First-principles data

Task: estimate the PBEsol result for WMoN2 (P3m1) (remark: doubtful).
Answer: ab-plane electron-phonon resistivity at 300 K 65.26 micro-ohm cm, phonon-limited resistivity along the c axis at 300 K 44.31 micro-ohm cm, EPC constant λ 1.299 and electron MFP at 300 K 1.757 nm

Task: estimate the r2SCAN result for HfWC (P3m1, #156) (remark: doubtful).
Answer: ab-plane electron-phonon resistivity at 300 K 90.30 micro-ohm cm, phonon-limited resistivity along the c axis at 300 K 89.31 micro-ohm cm, EPC constant λ 0.203 and electron MFP at 300 K 6.816 nm

Task: estimate the r2SCAN result for hcp yttrium (P6_3/mmc, #194).
Answer: ab-plane electron-phonon resistivity at 300 K 89.88 micro-ohm cm, phonon-limited resistivity along the c axis at 300 K 36.64 micro-ohm cm, EPC constant λ 0.708 and electron MFP at 300 K 1.982 nm
Experimentally, it has a resistivity of 72 μΩ cm (hexagonal, in the basal plane), a resistivity of 35 μΩ cm (hexagonal, along c) and an electron–phonon coupling constant of 0.3 (α).

Q: What does PBEsol give for Pt2Cu (P-3m1) (on the lattice of Al2Cu)?
A: The ab-plane electron-phonon resistivity at 300 K is 10.02 micro-ohm cm, the phonon-limited resistivity along the c axis at 300 K is 9.372 micro-ohm cm, the EPC constant λ is 0.347 and the electron MFP at 300 K is 7.097 nm.

Q: What does PBEsol give for ordered Zr0.5Ti0.5N (P4/nmm, #129) (superlattice with 2/2 periodicity)?
A: The ab-plane electron-phonon resistivity at 300 K is 27.49 micro-ohm cm, the phonon-limited resistivity along the c axis at 300 K is 22.63 micro-ohm cm, the EPC constant λ is 1.078 and the electron MFP at 300 K is 3.226 nm.

Q: What does r2SCAN give for hcp Hf (P63/mmc)?
A: The ab-plane electron-phonon resistivity at 300 K is 27.82 micro-ohm cm, the phonon-limited resistivity along the c axis at 300 K is 26.42 micro-ohm cm, the EPC constant λ is 0.383 and the electron MFP at 300 K is 5.530 nm.
When it is measured, the resistivity is 32 μΩ cm (hexagonal, single crystal, in the basal plane, 273 K), the resistivity is 32.7 μΩ cm (hexagonal, single crystal, along c, 273 K) and the electron–phonon coupling constant is 0.34 (empirical, from tunnelling, Tc and specific heat).

Q: What does PBEsol give for Nb2MoN3 (P-6m2)?
A: The ab-plane electron-phonon resistivity at 300 K is 39.06 micro-ohm cm, the phonon-limited resistivity along the c axis at 300 K is 55.62 micro-ohm cm, the EPC constant λ is 0.884 and the electron MFP at 300 K is 4.226 nm.

Q: What does PBEsol give for Pd (palladium) (Fm-3m, #225) (under biaxial strain of +2.25% in the (001) plane)?
A: The ab-plane electron-phonon resistivity at 300 K is 8.327 micro-ohm cm, the phonon-limited resistivity along the c axis at 300 K is 8.945 micro-ohm cm, the EPC constant λ is 0.371 and the electron MFP at 300 K is 7.228 nm.
Experimentally, unstrained Pd (Fm-3m) has a resistivity of 10.8 μΩ cm (bulk value). Experimentally, unstrained Pd (fcc, Fm-3m) has a resistivity of 10.8 μΩ cm (273 K).

Task: estimate the PBEsol result for LaB6 (lanthanum hexaboride) (Pm-3m, #221) (under biaxial strain of -0.8% in the (001) plane).
Answer: ab-plane electron-phonon resistivity at 300 K 6.443 micro-ohm cm, phonon-limited resistivity along the c axis at 300 K 6.445 micro-ohm cm, EPC constant λ 0.204 and electron MFP at 300 K 25.83 nm
Experiment gives unstrained LaB6 (Pm-3m) a resistivity of 15 μΩ cm (300 K) and an electron–phonon coupling constant of 0.33 (by McMillan's formula, from superconducting transition temperature). Experiment gives unstrained LaB6 (simple cubic, CsCl-type, Pm-3m) a resistivity of 15 μΩ cm (293 K).

Task: estimate the PBEsol result for ordered W0.6Mo0.4 (I4/mmm, #139).
Answer: ab-plane electron-phonon resistivity at 300 K 5.686 micro-ohm cm, phonon-limited resistivity along the c axis at 300 K 5.976 micro-ohm cm, EPC constant λ 0.331 and electron MFP at 300 K 14.28 nm

Q: What does PBEsol give for CuAl6 (R-3, #148)?
A: The ab-plane electron-phonon resistivity at 300 K is 5.569 micro-ohm cm, the phonon-limited resistivity along the c axis at 300 K is 5.631 micro-ohm cm, the EPC constant λ is 0.472 and the electron MFP at 300 K is 13.04 nm.

Task: estimate the PBEsol result for HfMoN (P3m1, #156) (in the unit cell of HfMoC).
Answer: ab-plane electron-phonon resistivity at 300 K 23.74 micro-ohm cm, phonon-limited resistivity along the c axis at 300 K 19.33 micro-ohm cm, EPC constant λ 0.422 and electron MFP at 300 K 6.379 nm

Task: estimate the PBEsol result for LaAl4 (I4/mmm, #139) (in the unit cell of SrAl4).
Answer: ab-plane electron-phonon resistivity at 300 K 28.30 micro-ohm cm, phonon-limited resistivity along the c axis at 300 K 21.89 micro-ohm cm, EPC constant λ 0.535 and electron MFP at 300 K 5.894 nm

Task: estimate the r2SCAN result for hexagonal tungsten carbide (+2.4% strain along the [0001] axis, no transverse cell relaxation).
Answer: ab-plane electron-phonon resistivity at 300 K 16.64 micro-ohm cm, phonon-limited resistivity along the c axis at 300 K 10.41 micro-ohm cm, EPC constant λ 0.134 and electron MFP at 300 K 26.47 nm
In experiments on unstrained WC (WC type, P-6m2), the resistivity is 19.2 μΩ cm.

Task: estimate the PBEsol result for V (Im-3m) (+0.5% biaxial strain in the (001) plane).
Answer: ab-plane electron-phonon resistivity at 300 K 24.33 micro-ohm cm, phonon-limited resistivity along the c axis at 300 K 24.01 micro-ohm cm and electron MFP at 300 K 1.598 nm
As measured, unstrained V (Im-3m) has a resistivity of 19.7 μΩ cm (293 K). As measured, unstrained V (bcc, Im-3m) has a resistivity of 19.6 μΩ cm (293 K).

Q: What does PBEsol give for Mg3N (P6_322, #182)?
A: The ab-plane electron-phonon resistivity at 300 K is 219.6 micro-ohm cm, the phonon-limited resistivity along the c axis at 300 K is 25.28 micro-ohm cm, the EPC constant λ is 0.792 and the electron MFP at 300 K is 3.341 nm.

Q: What does PBEsol give for Hf2CN (R3m, #160)?
A: The ab-plane electron-phonon resistivity at 300 K is 16.20 micro-ohm cm, the phonon-limited resistivity along the c axis at 300 K is 14.48 micro-ohm cm, the EPC constant λ is 0.287 and the electron MFP at 300 K is 10.50 nm.

Task: estimate the PBEsol result for rock-salt titanium carbide (Fm-3m, #225) (under biaxial strain of +2.4% in the (001) plane).
Answer: ab-plane electron-phonon resistivity at 300 K 15.32 micro-ohm cm, phonon-limited resistivity along the c axis at 300 K 13.84 micro-ohm cm, EPC constant λ 0.214 and electron MFP at 300 K 18.55 nm
Experiment gives unstrained TiC (Fm-3m) a resistivity of 51 μΩ cm (298 K). Experiment gives unstrained TiC (face-centred cubic, Fm-3m) a resistivity of 68 μΩ cm (298 K).

Q: What does PBEsol give for rock-salt ScAs (Fm-3m) (-1% biaxial strain in the (001) plane)?
A: The ab-plane electron-phonon resistivity at 300 K is 12.96 micro-ohm cm, the phonon-limited resistivity along the c axis at 300 K is 14.06 micro-ohm cm, the EPC constant λ is 0.117 and the electron MFP at 300 K is 28.53 nm.
Experiment gives unstrained ScAs (Fm-3m) a resistivity of 219 μΩ cm (powder, 300 K, four-lead).

Task: estimate the PBEsol result for B2 cobalt aluminide (Pm-3m, #221) (+2% strain along the [001] axis, no transverse cell relaxation).
Answer: ab-plane electron-phonon resistivity at 300 K 4.467 micro-ohm cm, phonon-limited resistivity along the c axis at 300 K 4.208 micro-ohm cm, EPC constant λ 0.071 and electron MFP at 300 K 56.79 nm
As measured, unstrained CoAl (Pm-3m) has a resistivity of 14 μΩ cm (295 K). As measured, unstrained CoAl (Pm-3m) has a resistivity of 16.6 μΩ cm.

Q: What does r2SCAN give for TiW3 (P4/mmm, #123)?
A: The ab-plane electron-phonon resistivity at 300 K is 6.960 micro-ohm cm, the phonon-limited resistivity along the c axis at 300 K is 8.195 micro-ohm cm, the EPC constant λ is 0.319 and the electron MFP at 300 K is 10.87 nm.

Task: estimate the r2SCAN result for Ru2AlSi (P4/mmm, #123) (superlattice with 1/1 periodicity).
Answer: ab-plane electron-phonon resistivity at 300 K 5.499 micro-ohm cm, phonon-limited resistivity along the c axis at 300 K 6.262 micro-ohm cm, EPC constant λ 0.233 and electron MFP at 300 K 18.63 nm

Q: What does r2SCAN give for hR3-calcium disilicide (4 GPa) (remark: doubtful)?
A: The ab-plane electron-phonon resistivity at 300 K is 44.95 micro-ohm cm, the phonon-limited resistivity along the c axis at 300 K is 30.42 micro-ohm cm, the EPC constant λ is 0.156 and the electron MFP at 300 K is 15.56 nm.
When CaSi2 (3-layer polytype, R-3m) at ambient pressure is measured, the resistivity is 33.2 μΩ cm (polycrystal, 273 K).

Task: estimate the PBEsol result for AlCu (R-3m) (on the lattice of PtCu).
Answer: ab-plane electron-phonon resistivity at 300 K 5.821 micro-ohm cm, phonon-limited resistivity along the c axis at 300 K 6.796 micro-ohm cm, EPC constant λ 0.311 and electron MFP at 300 K 14.50 nm
Experiment gives unstrained AlCu (C2/m) a resistivity of 8.7 μΩ cm (295 K). Experiment gives unstrained AlCu (body-centered orthorhombic) a resistivity of 11.4 μΩ cm.